* hexagonal MnNiGa (P6₃/mmc): r2SCAN with spin–orbit coupling orbital moment of Ni for c-axis magnetisation 0.022 μB, μ_orb of Ni (spins ∥ a) 0.025 μB
* amorphous silicon yttrium oxide (Y/(Si+Y) = 0.44): HSE06 (remark: a learned potential made the glass) calculated E_gap (incl. tail states) 5.689 eV
* SrSi2 (R-3m), neutral H interstitial, 24-atom cell, Si-rich: PET-MAD-S 1.6 (machine-learned potential) formation enthalpy -0.04 eV
* Mg₂Mn₃O₈ (R-3m): r2SCAN+U formation energy -2.27 eV per atom
* hexagonal YGaO₃ (P6₃cm), at 600 K: r2SCAN phonon thermal conductivity (κph) 5.5 W/m-K, lattice thermal conductivity κ_pure of isotopically pure material 5.6 W/m-K, phonon thermal conductivity for a grain size of 100 nm 3.8 W/m-K, thermal diffusivity of the lattice 1.8 mm²/s, ρc_v 3.15 MJ/(m³ K), specific-heat-weighted anharmonic phonon linewidth in percent of frequency 6.1
* TaAuAl₂ (P4/mmm): r2SCAN (Vxx − Vyy)/Vzz at the Ta site 0.00, aluminum electric field gradient (Vzz) 3.19 ×10²¹ V/m², (Vxx − Vyy)/Vzz at the Al site 0.07
* Sc₂Hf₂Ag (I4/mmm): r2SCAN scandium 3d density of states at the Fermi energy per eV per scandium atom 1.07, hafnium 5d density of states at the Fermi energy per eV per hafnium atom 0.83, silver 4d density of states at the Fermi energy per eV per silver atom 0.041
* Gd2Ti2O7 (Cmc21): r2SCAN paramagnetic Curie–Weiss temperature -2.0 K [experiment: Gd2Ti2O7 (Fd-3m): Curie-Weiss temperature -9.6 K (from the magnetic susceptibility, on a polycrystal)]